Simulation summary

DFT-r2SCAN predicts that Sc2Se2S (space group C2/m) (remark: without LO-TO splitting) has a highest phonon wavenumber at q = 0 (without LO–TO splitting) of 323 1/cm.
DFT-r2SCAN gives ScRu2Ga2 (space group P4/mbm) a volume-normalised absorption cross-section of a small spherical particle in water over 400–700 nm of 17 μm²/μm³ and a volume-normalised absorption cross-section of a small spherical particle in water over 700–1350 nm of 4.2 μm²/μm³.
DFT-PBEsol gives the (111) surface of LaAu3In4 (space group P4/mmm) an E_vac − E_F of 4.10 eV.
r2SCAN+rVV10 with HSE06 band edges gives the point defect Mg_{Tm} in CsTmZnSe3 (space group Cmcm) (remark: further charges may be stable) a zero-phonon line for electron capture in charge state 0 of 2.43 eV, a Franck–Condon shift for electron capture at charge 0 of 0.90 eV, a mean energy of the phonons coupled to electron capture by a center of charge 0 of 18 meV, a S (Huang–Rhys, lower bound) for e⁻ capture at q = 0 of 50.4, a classical NMP barrier (e⁻ capture, initial charge state 0) of 0.65 eV and an E_em (radiative e⁻ capture, initial charge 0) of 1.53 eV.
r2SCAN+rVV10 predicts that HfAl2Ge (space group I4/mmm) has a total magnetic moment per atom of 0.00 μ_B/atom.
DFT-r2SCAN predicts that AuAl5S8 (space group F-43m) has a maximum TSM electromechanical coupling k² of 0.3 %, a largest thin-film piezoelectric coefficient e_31,f of 0.13 C m⁻² and a largest energy harvesting figure of merit e_31,f²/ε of 0.17 GPa.
HSE12 predicts that a (110) slab of Cu2HgGeSe2Te2 (space group Fmm2) (film thickness 8.9 Å) has a calculated band gap E_g of 0.54 eV.
DFT-r2SCAN gives CuAgAuAl (space group F-43m) a wavelength of the reflectance dip of 520 nm and a reflectance R(λ_dip) of 24 %.
DFT-r2SCAN gives SmRhIn2 (space group Cmcm) a Re(ε) at 633 nm of 1.5 and an Im(ε) at 633 nm of 17.
r2SCAN+rVV10 predicts that Na5NbS4Cl2 (space group Amm2) has an energy above the ground-state hull of 42 meV/atom, an atomization energy per atom of 3.83 eV atom⁻¹ and a density of 2.27 g cm⁻³.
DFT-r2SCAN gives YBO2Se (space group Cmc21) a frequency of the strongest IR mode of 1465 1/cm, an IR intensity of the most intense mode of 2280 km/mol, a sum of infrared (IR) band intensities of 4646 km/mol and an ω_LO,max of 1587 1/cm.
DFT-PBEsol gives Cu3Au-type TiPt3 (at the lattice parameters of HfPt3) a lowest zone-centre optic mode frequency (negative when imaginary) of 86.13 1/cm.
DFT (LDA) predicts that Cd3ZnSe3Te (space group Pm) has a directionally averaged hole effective mass (harmonic mean) of 0.124 m0.
DFT-r2SCAN gives La3Rh2Ag2Si4 (space group Immm) an enthalpy of formation of -0.83 eV atom⁻¹.
r2SCAN+rVV10 with HSE06 band edges predicts that P42/nmc Nb4O5(100) on I-42d CuAlS2(101) (remark: this method failed a lab check: a barrier's change between two metals on one substrate) has a φ_Bn of 1.55 eV and a φ_Bp of 1.59 eV.
r2SCAN+rVV10 predicts that Ba2HgSb2 (space group Cmc21) has an energy above the ground-state hull of 23 meV/atom, an atomization energy per atom of 3.18 eV atom⁻¹, a density of 6.38 g cm⁻³ and a ΔH_f (incl. SOC) of -1.034 eV atom⁻¹.
a learned potential, harmonic, on a structure that the potential relaxed and DFT didn't gives La2YGa3O9 (space group P3c1) a wavenumber of the lowest-lying q = 0 optical phonon computed with an ML potential (negative for an unstable mode) of -35 1/cm, a highest Γ-point phonon frequency without LO-TO splitting (machine-learning potential) of 750 1/cm, a lowest phonon frequency at cell-doubling wavevectors from a machine-learning potential (negative if imaginary) of 16 1/cm, a MLIP minimum phonon frequency ω_min (negative if imaginary, otherwise 0) of -35 1/cm and a highest phonon frequency from a machine-learned interatomic potential of 750 1/cm.
DFT-r2SCAN predicts that Ta2VPt3 (space group Pmma) has a normalized volume derivative of the magnetic moment, (V/M)(dM/dV) of 2.05 and a hydrostatic bulk modulus of 245 GPa.
r2SCAN+rVV10 predicts that copper(III) fluoride (space group C2/m) (-0.8% (001) biaxial strain) has a largest single-site spin moment (m_max) of 1.206 Bohr magnetons, a strain energy of 0.743 meV/atom and a half-trace of the in-plane stress tensor (compression negative) of -1.272 GPa.
r2SCAN+rVV10 gives a-As11Se89 (remark: a learned potential made the glass) a mean Born charge of As of 1.63 e and a mean Born charge of Se of -0.19 e.
DFT-r2SCAN gives Ga2GeV12S24 (space group Imm2) a mean Bader atomic volume of gallium of 12.7 Å³, a mean Bader atomic volume of germanium of 13.6 Å³, a mean Bader atomic volume of vanadium of 9.3 Å³ and a mean Bader atomic volume of sulfur of 22.5 Å³.
r2SCAN+rVV10 gives PaSeCl2 (space group P21/m) an energy above the ground-state hull of 102 meV/atom, an atomization energy per atom of 4.99 eV atom⁻¹, a density of 5.17 g cm⁻³ and a ΔH_f (incl. SOC) of -1.943 eV atom⁻¹.
DFT-r2SCAN predicts that MgHgGe2P4 (space group I-4) ([001] axis strained uniaxially by -1.2%) has an average volume per atom of 22.1 Å³ per atom.
DFT-r2SCAN predicts that NaBaBS3 (space group C2/m) has a magnitude of e²qQ/h at the B site of 2.36 MHz and a position of the highest-frequency peak in the boron NQR spectrum of 1.18 MHz.
r2SCAN+rVV10 gives Cs2NaGeCl5 (space group Cmc21) an average volume per atom of 31.2 Å³ per atom.
r2SCAN+U predicts that Na2FeSnO4 (space group P2/m) has a T_N of 15 K, a T_MFA of 35 K, a Curie–Weiss temperature of 12 K, an energy width of the spin-wave spectrum of 8.4 meV, a spin-wave velocity along the fastest direction of 1.2 km s⁻¹ and a magnon velocity (minimum) of 0.06 km s⁻¹.
r2SCAN with HSE06 band edges predicts that the point defect H_{i} in K3VO3S (space group P21/m) has an E(+1/0) - E_VBM of 2.64 eV, an E_CBM - E(+1/0) of 1.70 eV, an E(0/-1) - E_VBM of 3.83 eV and an E_CBM - E(0/-1) of 0.51 eV.
r2SCAN+rVV10 gives P63/mmc Pt2B(0001) on P-62m SrAs(10-10) (remark: this method failed a lab check: work of separation) a separation work of 2.33 J/m².
DFT-r2SCAN predicts that Nb4AuC2Sb (space group P-6m2) has an enthalpy of formation of -0.46 eV atom⁻¹.
PET-OMat-S+D3(BJ) (machine-learned potential) predicts that C14H14N4O6 (space group P-1) (under an applied pressure of 0.5 GPa) has an average volume per atom of 8.6 Å³ per atom. In experiments on C14H14N4O6 (P-1) at ambient pressure, the volume is 8.87 Å³/atom (100 K, diffraction).
DFT-r2SCAN predicts that Mg6Sn2Ge (space group Immm) has a m*_DOS (electrons) of 0.52 m0, a conduction band effective density of states N_c at 300 K of 9.3e+18 cm⁻³, a gap to the next-higher conduction band of 0.01 eV, an effective mass of a hole (m*_h) of 0.29 m0, a valence-band density-of-states effective mass of 0.75 m0 and an effective density of states in the valence band at 300 K of 1.6e+19 cm⁻³.
r2SCAN+rVV10 gives K3AuH2 (space group P21/m) an energy above the ground-state hull of 87 meV/atom, an atomization energy per atom of 2.09 eV atom⁻¹, a density of 3.32 g cm⁻³ and a ΔH_f (incl. SOC) of -0.188 eV atom⁻¹.